C14H5F5 (P-1, Z = 2, 160 K, diffraction) | experimental | cell volume V 567.5 Å³, or 11.82 Å³ per atom
BH8C5N2F3 (P21/m, Z = 2, 173 K, diffraction) | experimental | cell volume V 354.8 Å³, or 9.34 Å³ per atom
SmVO4 (I41/amd, 24 atoms per cell) | experimental | cell volume V 337.3 Å³, or 14.05 Å³ per atom
EuFe4Cu3O12 (Im-3, 40 atoms per cell, 300 K, diffraction) | experimental | cell volume V 394.9 Å³, or 9.87 Å³ per atom